DFT results

## FeLiS<sub>2</sub> (space group I-42d, No. 122)
r²SCAN+rVV10 results
mean atomic volume: 19.4 A^3/atom

## α-yttrium fluorosulfide
PBE results
mean atomic volume: 16.4 A^3/atom
experiment: YSF (P63/mmc): volume = 19.75 Å³/atom (diffraction)

## Ca2N (space group R-3m), at 3 GPa
MACE-MPA-0 (machine-learned potential) results
mean atomic volume: 21.6 A^3/atom
experiment: Ca2N (R-3m) at ambient pressure: volume = 24.02 Å³/atom (298 K, diffraction)

## AgAl<sub>3</sub>Co (space group P3m1, No. 156)
MACE-MPA-0 (machine-learned potential) results
mean atomic volume: 15.5 A^3/atom

## barium hexafluorogermanate (space group R-3m, No. 166)
r2SCAN results
mean atomic volume: 13.8 A^3/atom
experiment: volume = 13.63 Å³/atom (diffraction)

## As<sub>2</sub>Ba<sub>2</sub>Be (space group Cmce, No. 64)
r2SCAN results
mean atomic volume: 32.8 A^3/atom

## tetragonal PbTiO3 (space group P4mm)
PBE results
remark: doubtful: it relaxed to a cell whose proportions differ from the given one's by over 8%
mean atomic volume: 14.1 A^3/atom
experiment: volume = 12.66 Å³/atom (90 K, diffraction)

## Cs<sub>2</sub>Po (space group Fm-3m, No. 225)
r²SCAN+rVV10 results
mean atomic volume: 61.5 A^3/atom

## BaRa<sub>3</sub> (space group P6<sub>3</sub>/mmc, No. 194)
r2SCAN results
mean atomic volume: 71.4 A^3/atom

## LuMg<sub>2</sub>O<sub>6</sub>Ta (space group R3, No. 146)
HSE06 results
mean atomic volume: 11.5 A^3/atom

## B<sub>2</sub>HgS<sub>4</sub> (space group I-4, No. 82)
r²SCAN+rVV10 results
mean atomic volume: 17.1 A^3/atom

## Cs<sub>3</sub>Hf<sub>2</sub>Lu<sub>3</sub>S<sub>10</sub> (space group Cm, No. 8)
r²SCAN+rVV10 results
mean atomic volume: 28.8 A^3/atom